optB88-vdW gives Au5Ge (space group No. 155) an atomic volume of 18 Å3/atom.

PBEsol gives RhAl3 (space group No. 129) an atomic volume of 15 Å3/atom.

r²SCAN+U predicts that LiY11W12O48 (space group No. 8) has an atomic volume of 13 Å3/atom.

r²SCAN predicts that Fe2ZnAl (space group No. 139) (ferromagnetic (110) planes stacked antiferromagnetically) has an atomic volume of 13 Å3/atom.

r²SCAN predicts that In3Al2N2As3 (space group No. 160) ((0001) biaxial strain, ε = +1.2%) has an atomic volume of 21 Å3/atom.

PBE0 predicts that YSc2AlN4 (space group No. 47) has an atomic volume of 11 Å3/atom.

r²SCAN predicts that Pd9Pt2Ag (space group No. 123) has an atomic volume of 15 Å3/atom.

r²SCAN predicts that Zr5Zn3In (space group P63/mcm) has an atomic volume of 20 Å3/atom.

PBEsol predicts that Na2TaBr6 (space group Fm-3m) has an atomic volume of 29 Å3/atom.

HSE06 gives WAl8 (space group No. 139) an atomic volume of 16 Å3/atom.

r²SCAN gives Pa2FePt3Si4 (space group No. 115) an atomic volume of 17 Å3/atom.

r²SCAN predicts that MgMnCu4Zn2 (space group P4/mmm) has an atomic volume of 13 Å3/atom.

r²SCAN gives Co5PdSe8 (space group No. 216) an atomic volume of 18 Å3/atom.

r²SCAN gives La2IrPdAg (space group No. 129) an atomic volume of 24 Å3/atom.

revTPSS predicts that rutile CrO2 (space group P42/mnm) has an atomic volume of 9 Å3/atom. Experimentally, CrO2 (P42/mnm) has a volume of 9.50 Å³/atom (diffraction).

r²SCAN+rVV10 predicts that Ba2NdAlO5 (space group No. 4) has an atomic volume of 16 Å3/atom.

r²SCAN predicts that Sc3MgPt2 (space group No. 123) has an atomic volume of 19 Å3/atom.

r²SCAN gives Y4ScMg (space group No. 123) an atomic volume of 30 Å3/atom.

HISS gives CaAuZn2Sn (space group No. 107) an atomic volume of 22 Å3/atom.

HSE06 gives ordered Cs2Sr2As0.5P0.5Bi (space group No. 107) an atomic volume of 45 Å3/atom.

r²SCAN+U predicts that PbCo(SO4)2 (space group No. 12) has an atomic volume of 13 Å3/atom.

r²SCAN+rVV10 predicts that Cs3Sr2PaSe6 (space group No. 12) has an atomic volume of 35 Å3/atom.

LDA predicts that ZnGaAlS2O2 (space group No. 5) has an atomic volume of 16 Å3/atom.

PBEsol gives Fe5Pt4Ni (space group No. 47) an atomic volume of 13 Å3/atom.

r²SCAN+rVV10 predicts that CaAuBi2 (space group I4/mmm) has an atomic volume of 26 Å3/atom.

r²SCAN+rVV10 gives KAuS3 (space group No. 15) an atomic volume of 26 Å3/atom.

PBEsol gives ZrNb3C2N2 (space group No. 123) an atomic volume of 11 Å3/atom.

HSE06+D3 gives NaAgTlGaPo4 (space group No. 82) an atomic volume of 36 Å3/atom.

HISS predicts that TaMoSi2C4 (space group No. 156) has an atomic volume of 12 Å3/atom.

r²SCAN gives Ca3Ga2Ge3 (space group Cmcm) an atomic volume of 23 Å3/atom.

LDA+U predicts that Cu3VSe3Te (space group No. 160) has an atomic volume of 22 Å3/atom.

r²SCAN+rVV10 gives MnSeS (space group No. 12) an atomic volume of 20 Å3/atom.